Simulation summary

[DD-r2SCANH] monoclinic ZnMg2O3 [Cc], biaxially strained by -2.4% in the (001) plane: calculated smallest direct gap = 5.956 eV
[r2SCAN] cubic TiAl3N4 [Pm-3m], neutral Ti-site vacancy (VTi), titanium chemical potential at its upper limit: unrelaxed formation energy = 3.13 eV
[TM] orthorhombic Pt2Mo [Immm]: volume = 15.0 Å³ per atom [experiment: volume 14.77 Å³/atom (diffraction)]
[r2SCAN+SOC] beta-strontium aluminate [P63], valence-band holes: Seebeck coefficient at 600 K (doping 1e+18 per cm³) = 745 μV/K, Seebeck coefficient at 600 K (doping 1e+19 per cm³) = 547 μV/K, Seebeck coefficient at 600 K (doping 1e+20 per cm³) = 349 μV/K, Seebeck coefficient at 600 K (doping 1e+21 per cm³) = 157 μV/K
[r2SCAN+rVV10 and r2SCAN] CuAu-ordered Ga2SbAs: electron Frohlich coupling = 0.027, electron polaron binding = 0.83 meV, hole Frohlich coupling = 0.072, hole polaron binding = 2.3 meV, mean longitudinal polar phonon = 31 meV
[DD-RSH-CAM] Al2CS [P-4m2], C vacancy: transition level above valence band (+4/+2) = 0.38 eV, transition level below conduction band (+4/+2) = 1.15 eV
[r2SCAN] trigonal AuAsTeO6 [P-31c]: interband ε2 (0.5 eV) = 0.50, interband ε2 (0.75 eV) = 1.7, interband ε2 (1 eV) = 1.9, interband ε2 (1.25 eV) = 2.0, interband ε2 (1.5 eV) = 1.7, interband ε2 (2 eV) = 1.5
[r2SCAN+rVV10] monoclinic Zr3O7 [P21/c]: net moment = 0.00 μB per atom
[r2SCAN] Rh3Bi2As [Cmc21]: plasma frequency = 2.26 eV, rms Fermi velocity = 2.61 ×10⁵ m/s, resistivity times mean free path = 27.9 ×10⁻¹⁶ Ω m², lowest plasma frequency = 1.98 eV, highest plasma frequency = 2.60 eV, resistivity times mean free path along best axis = 22.0 ×10⁻¹⁶ Ω m²
[PBEsol] rhombohedral RuBaAs2 [R-3m]: lowest optical phonon at the zone centre (negative if imaginary) = 71.87 cm⁻¹, resistivity from phonons at 300 K (in the basal plane) = 36.03 μΩ cm, resistivity from phonons at 300 K (along c) = 185.2 μΩ cm, electron-phonon coupling constant λ = 0.516, electrons' mean free path at 300 K = 4.513 nm
[r2SCAN] CeScS3 [Cmcm]: states at the Fermi level per eV per atom of its element (Ce 5d) = 0.011, states at the Fermi level per eV per atom of its element (Ce 4f) = 0.43, states at the Fermi level per eV per atom of its element (Sc 3d) = 0.014, states at the Fermi level per eV per atom of its element (S 3p) = 0.003
[r2SCAN] orthorhombic Pt2Pd3Mn (010) surface [Cmmm], terminated by PdPt over MnPd: surface energy = 1.79 J/m²
[r2SCAN] CoTa4S8 [P63/mmc]: largest spin moment within a sphere = 2.03 μB, mean spin splitting in the top 1 eV of filled states = 0.025 eV, mean spin splitting in the bottom 1 eV of empty states = 0.019 eV, largest spin polarisation of a current = 0.0 %, best other order less best altermagnet = 14 meV per magnetic atom
[r2SCAN+U] BaFeF6 [R-3m]: energy of formation = -2.97 eV per atom
[r2SCAN] tetragonal RhNi2Zr5 [I4/mcm]: resistivity times mean free path along worst axis = 22.8 ×10⁻¹⁶ Ω m²
[r2SCAN+rVV10] orthorhombic cesium tetrachlorozincate (Cs2ZnCl4) [Pnma]: shear modulus = 8.0 GPa, Young's modulus = 20.6 GPa, Poisson ratio = 0.29, density = 3.50 g/cm³, hydrostatic bulk modulus = 16.4 GPa, universal anisotropy index = 0.17 [experiment: density 3.329 g/cm³ (pycnometry)]